{"formula": "Fe2 Ni7", "sg": "P-62m", "case": "biaxial ε_∥ = -1.2%, (10-10) plane", "xc": "PET-OMat-S (machine-learned potential)", "volume [Å³/atom]": 10.9}
{"formula": "Al5 Ir4 Ta1", "sg": "P4/mmm", "xc": "DFT-r2SCAN", "volume [Å³/atom]": 14.0}
{"formula": "wurtzite cadmium oxide", "xc": "DFT-r2SCAN", "volume [Å³/atom]": 16.2, "expt.": "CdO (Fm-3m): volume = 12.94 Å³/atom (diffraction)"}
{"formula": "As4 Be1 Hg1 Sn2", "sg": "I-42m", "xc": "DFT-HSE06", "volume [Å³/atom]": 24.9}
{"formula": "Cs2 Ge1 Sn1 Te4", "sg": "C2", "xc": "r²SCAN+rVV10", "volume [Å³/atom]": 39.0}
{"formula": "NbWO4", "sg": "P-421m", "xc": "DFT-PBEsol", "volume [Å³/atom]": 11.4}
{"formula": "Ca5 Mg4", "sg": "I4/mmm", "xc": "DFT-r2SCAN", "volume [Å³/atom]": 32.2}
{"formula": "B1 Hf1 Ni1 Ru2", "sg": "P4/mmm", "xc": "DFT-r2SCAN", "volume [Å³/atom]": 13.0}
{"formula": "Ag1 Ca5", "sg": "C2/m", "xc": "DFT-r2SCAN", "volume [Å³/atom]": 37.1}
{"formula": "Sb2 Sc3 Te1", "sg": "I4/mmm", "xc": "DFT-r2SCAN", "volume [Å³/atom]": 25.4}
{"formula": "Au1 Cu2 Zn1", "sg": "I-4m2", "xc": "DFT-r2SCAN", "volume [Å³/atom]": 13.5}
{"formula": "C17H15NO4", "sg": "P1", "xc": "r²SCAN+rVV10", "volume [Å³/atom]": 9.2, "expt.": "volume = 10.02 Å³/atom (293 K, diffraction)"}
{"formula": "Bi3 In1 Na4 S8", "sg": "R-3m", "xc": "DFT-r2SCAN", "volume [Å³/atom]": 23.2}
{"formula": "As1 Ba1 Rh2", "sg": "R-3m", "xc": "r²SCAN+rVV10", "volume [Å³/atom]": 21.9}
{"formula": "Ag2 Bi2 K3 Rb1", "sg": "Pm", "xc": "r²SCAN+rVV10", "volume [Å³/atom]": 35.7}
{"formula": "Li1 P1 Sn1", "sg": "R-3m", "xc": "DFT-r2SCAN", "volume [Å³/atom]": 20.7}